Measured properties

## SrMn2Sb2 (P-3m1, from magnetic susceptibility and heat capacity, on a single crystal)
Experimental results
Néel temperature: 110 K

## NdMn2Si2 (I4/mmm, of the Mn moments, for Mn)
Experimental results
Néel temperature: 380 K